First-principles data

r²SCAN+U+rVV10 run on Co2WCl7 in P2/c, #13 finished: cell volume per atom = 25.9 Å³ per atom
r²SCAN+rVV10 run on YbTe in Fm-3m, no spin finished: cell volume per atom = 30.2 Å³ per atom; vs experiment: YbTe (Fm-3m): volume 32.31 Å³/atom (diffraction)
r²SCAN+U run on CaCeMoO6 in P-1, #2 finished: cell volume per atom = 13.0 Å³ per atom
DFT-LDA run on wurtzite AlN in P63mc, #186 finished: cell volume per atom = 10.3 Å³ per atom; vs experiment: volume 10.43 Å³/atom (diffraction)
PET-OMAD-S (machine-learned potential) run on CaB6 in Pm-3m finished: cell volume per atom = 10.0 Å³ per atom; vs experiment: volume 10.21 Å³/atom (diffraction)
DFT (r2SCAN) run on SrY4S5 in I4/mmm finished: cell volume per atom = 22.1 Å³ per atom
PBE+U run on TlFeGeO4 in P213 finished: cell volume per atom = 19.4 Å³ per atom
DFT (r2SCAN) run on half-Heusler LiMgBi finished: cell volume per atom = 25.9 Å³ per atom
DFT (r2SCAN) run on TaNb2O3 in P4/mmm, #123 finished: cell volume per atom = 12.5 Å³ per atom
DFT (r2SCAN) run on MgCu2-type BaRh2 finished: cell volume per atom = 20.3 Å³ per atom
DFT (r2SCAN) run on BeF2 in Fm-3m, #225 finished: cell volume per atom = 7.7 Å³ per atom; vs experiment: BeF2 (P6222): volume 12.43 Å³/atom (diffraction)
r²SCAN+rVV10 run on Na3BiZnS4 in R3m, #160 finished: cell volume per atom = 21.6 Å³ per atom
r²SCAN+rVV10 run on CuAuBr4 in I-4 finished: cell volume per atom = 28.6 Å³ per atom
DFT (r2SCAN) run on LiRe2Rh3 in P-6m2, #187 finished: cell volume per atom = 14.0 Å³ per atom
DFT (r2SCAN) run on BaThO3 in Pnma, #62 finished: cell volume per atom = 17.2 Å³ per atom; vs experiment: BaThO3 (Pm-3m): volume 17.98 Å³/atom (diffraction)
DFT (PBEsol) run on OsRhAs2 in Pmn21, #31 finished: cell volume per atom = 15.3 Å³ per atom
DFT (r2SCAN) run on FeZn in P4/mmm, #123 finished: cell volume per atom = 12.5 Å³ per atom
DFT (PBE) run on ordered Hf0.5Ti0.5N in P-6m2, #187 finished: cell volume per atom = 10.8 Å³ per atom
DFT (r2SCAN) run on CsTl2F7 in I4/mmm, #139 finished: cell volume per atom = 15.8 Å³ per atom
DFT-LDA run on PtCuBe2 in Fm-3m, #225 finished: cell volume per atom = 10.2 Å³ per atom
hybrid DFT (HSE06) run on Li4CuNCl2 in Immm, #71 finished: cell volume per atom = 15.6 Å³ per atom
DFT (r2SCAN) run on NaCdAsTe3 in R3m finished: cell volume per atom = 30.9 Å³ per atom
PET-OMat-S+D3(BJ) (machine-learned potential) run on 4H-ZnS in P63mc, #186 finished: cell volume per atom = 19.5 Å³ per atom; vs experiment: volume 19.81 Å³/atom (4-layer polytype, diffraction)
r²SCAN+U run on CuCrO2 in I41/amd finished: cell volume per atom = 10.1 Å³ per atom; vs experiment: CuCrO2 (R-3m): volume 10.91 Å³/atom (diffraction)